FrHS2O6F2 (space group C2/c) by DFT (r2SCAN) -> calculated minimum direct band gap 6.44 eV, calculated E_gap with SO coupling 6.42 eV, calculated minimum direct band gap with spin-orbit coupling 6.42 eV
PaMnTlSe4 (space group P2_1/m, No. 11) by r²SCAN+rVV10 -> calculated minimum direct band gap 0.62 eV, calculated E_gap with SO coupling 0.44 eV
UCe3Tl3S8 (space group R-3m, No. 166) by hybrid DFT (HSE06) -> calculated minimum direct band gap 2.61 eV
CdZnSb4 (space group P41) by hybrid DFT (HSE06) -> calculated minimum direct band gap 1.21 eV
B1 potassium bromide by r²SCAN+rVV10 -> calculated minimum direct band gap 5.05 eV [lab value: optical gap = 6.7 eV (lowest absorption peak)]
BaPbHf2Se2S4 (space group Pmn21) by HSEsol -> calculated minimum direct band gap 1.65 eV, calculated E_gap with SO coupling 1.44 eV, density ρ 6.78 g cm⁻³, formation energy ΔEcp relative to the most competing phases 62 meV per atom
InZnGeAs3 (space group I-42d, No. 122) by DFT (r2SCAN) -> calculated minimum direct band gap 0.23 eV
UOSeBr (space group R3m, No. 160) by hybrid DFT (HSE06) -> calculated minimum direct band gap 1.86 eV
Mg2NiO3 (space group P-3m1) by hybrid DFT (HSE06) -> calculated minimum direct band gap 5.34 eV
alpha-bismuth tetratitanate by hybrid DFT (HSE06) -> calculated minimum direct band gap 3.95 eV, calculated E_gap with SO coupling 3.59 eV, calculated minimum direct band gap with spin-orbit coupling 3.94 eV [lab value: optical gap = 3.24 eV (monoclinic, powder, UV-Vis diffuse reflectance)]
AgBiC2O6 (space group C2/c, No. 15) by DFT (r2SCAN) -> calculated minimum direct band gap 3.45 eV, calculated E_gap with SO coupling 2.73 eV
lanthanum(III) tungstate (La2W3O12) (space group Pbcn, No. 60) by hybrid DFT (HSE06) -> calculated minimum direct band gap 6.31 eV, density ρ 4.15 g cm⁻³, formation energy ΔEcp relative to the most competing phases -29 meV per atom [lab value: La2W3O12 (C2/c): density = 6570 kg/m³]
Fe4Cu3GdO12 (space group Im-3, No. 204) by hybrid DFT (HSE06) -> calculated minimum direct band gap 2.09 eV
YScO4 (space group Cm, No. 8) by hybrid DFT (HSE06) -> calculated minimum direct band gap 5.62 eV
NaNH3I (space group P2_1/m, No. 11) by hybrid DFT (HSE06) -> calculated minimum direct band gap 4.61 eV, calculated E_gap with SO coupling 4.40 eV, calculated minimum direct band gap with spin-orbit coupling 4.40 eV
AgC4O2Br2 (space group P2_1/c, No. 14) by hybrid DFT (HSE06) -> calculated minimum direct band gap 4.14 eV, calculated E_gap with SO coupling 4.00 eV
CsPrMo2O8 (space group Pccm) by hybrid DFT (HSE06) (remark: 4f levels left out) -> calculated minimum direct band gap 5.09 eV
Y6Ge3S14 (space group P3, No. 143) by hybrid DFT (HSE06) -> calculated minimum direct band gap 2.11 eV, calculated E_gap with SO coupling 1.98 eV
LiSbO3 (space group R3c) by hybrid DFT (HSE06) -> calculated minimum direct band gap 3.89 eV, calculated E_gap with SO coupling 3.78 eV
Be2ZnTe3 (space group Cc, No. 9) by DFT (r2SCAN) -> calculated minimum direct band gap 2.77 eV
C15H19NO3 (space group P2_1, No. 4) by hybrid DFT (HSE06) -> calculated minimum direct band gap 5.36 eV, calculated E_gap with SO coupling 5.36 eV
cobalt(II) fluorosulfate (CoS2O6F2) (space group P-3, No. 147) by hybrid DFT (HSE06) -> calculated minimum direct band gap 5.03 eV
Rb4CsP4 (space group C2/m, No. 12) by hybrid DFT (HSE06) -> calculated minimum direct band gap 0.91 eV
Ta2AgNaO6 (space group R3, No. 146) by DFT (r2SCAN) -> calculated minimum direct band gap 2.59 eV
C4H8Cl3MoO2 (space group P-1, No. 2) by hybrid DFT (HSE06) -> calculated minimum direct band gap 2.88 eV
Ba3Si2O7 (space group C2/c, No. 15) by hybrid DFT (HSE06) -> calculated minimum direct band gap 5.90 eV
oxygen difluoride (OF2) (space group Aea2, No. 41) by HSE06+D3 -> calculated minimum direct band gap 6.23 eV, density ρ 1.68 g cm⁻³, formation energy ΔEcp relative to the most competing phases 76 meV per atom
manganese tetrafluoride (MnF4) (space group Pnma, No. 62) by hybrid DFT (HSE06) -> calculated minimum direct band gap 3.53 eV
TiInF4 (space group C2/c, No. 15) by hybrid DFT (HSE06) -> calculated minimum direct band gap 3.04 eV
Bi4CaO9 (space group P2/c, No. 13) by hybrid DFT (HSE06) -> calculated minimum direct band gap 2.58 eV, density ρ 8.20 g cm⁻³
orthorhombic iodine, structure from r2SCAN with the rVV10 vdW correction by r²SCANh -> calculated minimum direct band gap 1.91 eV [lab value: band gap = 1.3 eV]
alpha-MoO3 (space group Pnma), on the r2SCAN+rVV10 structure by G0W0 from r²SCAN -> calculated minimum direct band gap 4.61 eV [lab value: MoO3 (orthorhombic alpha-MoO3, Pnma): smallest direct gap = 3.2 eV (nanostructure, diffuse reflectance spectroscopy)]